Computed values

Compound; Symmetry; System; Theory; Remark; Result; experiment
niobium(IV) bromide; C2/m, No. 12; -; r2SCAN+rVV10; -; "C11 30.5 GPa; C12 8.0 GPa; C13 5.1 GPa; C22 81.5 GPa; C23 8.1 GPa; C33 31.6 GPa"; -
InNiMg; Pnma, No. 62; -; r2SCAN; -; calculated band gap 0.00 eV; -
Fe3Tl2S4; Ibam, No. 72; (123) face, outermost layer 2 Fe, subsurface Fe, from the bulk band edges; r2SCAN; -; surface electron affinity χ 3.92 eV; -
CaCuAs; P63/mmc; -; phonons at Γ and the response to a field (r2SCAN); -; "static dielectric constant ε_s (AMSET input) 20.7; polar phonon effective energy ħω_eff 26 meV"; -
weberite-type TaY3O7; C222_1, No. 20; -; r2SCAN; -; "F_vib(50 K) 62 meV atom⁻¹; F_vib(100 K) 60 meV atom⁻¹; F_vib(200 K) 51 meV atom⁻¹; F_vib(298 K) 33 meV atom⁻¹; F_vib(600 K) -58 meV atom⁻¹; F_vib(1000 K) -235 meV atom⁻¹"; -
MnP-type NiSi; Pnma; -; r2SCANh; -; "isotropic shear modulus 98.2 GPa; isotropic Young's modulus 251 GPa; Poisson coefficient ν in the isotropic approximation 0.278; C11 314 GPa; C12 180 GPa; C13 93.3 GPa"; NiSi (Pnma): Young's modulus 132 GPa (average in polycrystalline thin film)
PtTe; R-3m, No. 166; -; r2SCAN+rVV10; -; "layer thickness d (between outermost atomic centres) 4.04 angstrom; layer strain upon isolation from the bulk -0.2 %; center-to-center distance between adjacent layers in the bulk 7.26 angstrom; shortest interlayer contact 3.95 angstrom"; -
Sr2TaPt7P3; I-4m2; -; r2SCAN; -; "G-modulus 43.8 GPa; elastic modulus 120 GPa; Poisson's ratio (μ) 0.37; mass density 13.1 g/cc; bulk modulus under hydrostatic loading 154 GPa; elastic anisotropy index Aᵁ 1.7"; -
P63/mmc Ta3AlC2(0001) on Fd-3m CoCr2O4(111); -; -; r2SCAN+rVV10; this method failed a lab check: work of separation; work of separation W_sep 2.91 J/m^2; -
NbZrO4F; P222_1, No. 17; -; r2SCAN; -; "modulus of the niobium nuclear quadrupole coupling e²Qq/h 56.5 MHz; highest pure quadrupole resonance frequency of niobium 9.37 MHz; electric field gradient V_zz at F 7.25 ×10²¹ V/m²; (V_xx − V_yy)/V_zz at the F site 0.15"; -
LuLiRb2Br6; Fm-3m, No. 225; -; r2SCAN+rVV10; -; "distance to the convex hull 0.0 meV atom⁻¹; crystal binding energy relative to isolated atoms 3.69 eV atom⁻¹; mass density 4.43 g/cc"; -
1L Bi2Se3 in contact with Au(110); -; -; r2SCAN+rVV10 with HSE06 band edges; this method failed a lab check: a barrier's change between two contacts, against spectra; Φ_Bp 1.71 eV; -
BaZr(BO3)2; R-3c; -; r2SCAN; -; "Frohlich constant for electrons 4.86; binding energy of the electron polaron 292 meV; electron effective mass including polaronic renormalisation 6.0 m_e; hole Fröhlich coupling constant 6.99; effective LO phonon energy ħω_LO 58 meV"; -
InRh3Mg2; Cmmm, No. 65; -; r2SCAN; -; atomic volume 15.3 Å^3/atom; -
AgZnAsO4; I-4; holes; r2SCAN + spin-orbit coupling; -; "900 K Seebeck coefficient when doped to 1e+18 carriers per cubic centimeter 821 μV K⁻¹; 900 K Seebeck coefficient when doped to 1e+19 carriers per cubic centimeter 632 μV K⁻¹; 900 K Seebeck coefficient when doped to 1e+20 carriers per cubic centimeter 433 μV K⁻¹; 900 K Seebeck coefficient when doped to 1e+21 carriers per cubic centimeter 233 μV K⁻¹"; -
Nb2SrS6; P-31m, No. 162; -; BLYP; -; atomic volume 26.7 Å^3/atom; -
C24H24BN; I-42m, No. 121; -; r2SCAN+rVV10 shifted to the HSE06 gap; -; "n_o(589 nm) 1.83; refractive index along the c axis at 589 nm 1.74"; -
Zn8S3Se5; R3m; -; HSE06; -; calculated band gap 2.43 eV; -
HgSb2SeSCl2; Cm, No. 8; -; HSE06; doubtful: it includes the strain energy of another functional's geometry; heat of formation -0.42 eV atom⁻¹; -
InBaIO6; P312, No. 149; at 600 K; r2SCAN; -; "median mean free path of heat carriers 11 nm; thermal-conductivity-weighted median phonon group velocity 2.3 km s⁻¹; median phonon scattering time for heat-carrying modes 5.1 ps"; -
ZnMgSeTe; R3m, No. 160; +1.6% biaxial strain in the (0001) plane, other dimensions held; PBEsol; -; lowest optical phonon frequency at Γ (imaginary shown as negative) 49.13 cm^-1; -
CsSb2F7; C2/c; holes; HSE06 + spin-orbit coupling; -; "300 K Seebeck coefficient when doped to 1e+18 carriers per cubic centimeter 618 μV K⁻¹; 300 K Seebeck coefficient when doped to 1e+19 carriers per cubic centimeter 420 μV K⁻¹; 300 K Seebeck coefficient when doped to 1e+20 carriers per cubic centimeter 227 μV K⁻¹; 300 K Seebeck coefficient when doped to 1e+21 carriers per cubic centimeter 62 μV K⁻¹"; -
W2InScO8; P-3m1, No. 164; at 6 GPa; r2SCAN; -; volume change -10.96 %; -
marcasite-type ruthenium diantimonide; -; -; HSE06+D3; -; calculated direct band gap 0.95 eV; smallest direct gap 0.79 eV (orthorhombic marcasite-type, single crystal, along c, infrared reflectivity)
GaAl4N5; I-4; -; LMBJ; doubtful; harmonic mean of the directional hole effective masses 0.727 m_e; -
Ni12Zn3Ga; P4/mmm; -; r2SCAN; -; heat of formation -0.15 eV atom⁻¹; -
interface between PdSi and β-Ga2O3(100); -; -; r2SCAN with HSE06 band edges; this method failed its lab check; Φ_Bp 4.00 eV; -
ZnLa2RaO5; I4/mcm, No. 140; -; r2SCAN; -; "calculated direct band gap 3.86 eV; calculated band gap in the presence of spin-orbit coupling 3.56 eV"; -
α-Bi2Ti4O11(100) deposited on trigonal Ge2Sb2Te5(0001); -; -; r2SCAN+rVV10; -; "work of separation W_sep 0.18 J/m^2; shortest nearest-neighbour distance across the interface 3.11 angstrom; interface dipole barrier 0.07 eV"; -
TaLiNaCsS4; I-4, No. 82; -; PBEsol; -; bulk modulus B 24 GPa; -
IrCaF5; C2/c, No. 15; -; HSE06; -; calculated band gap 3.14 eV; -
Ac2YRb3O6; C2/m, No. 12; -; r2SCAN; -; "4p orbital population per Rb atom (occupied states) 5.9; rubidium 4p band centre (filled states only, valence band top at zero) -10.23 eV; 4d orbital population per Y atom (occupied states) 1.2; yttrium 4d band centre (filled states only, valence band top at zero) -1.46 eV; 6d orbital population per Ac atom (occupied states) 1.2; actinium 6d band centre (filled states only, valence band top at zero) -1.56 eV"; -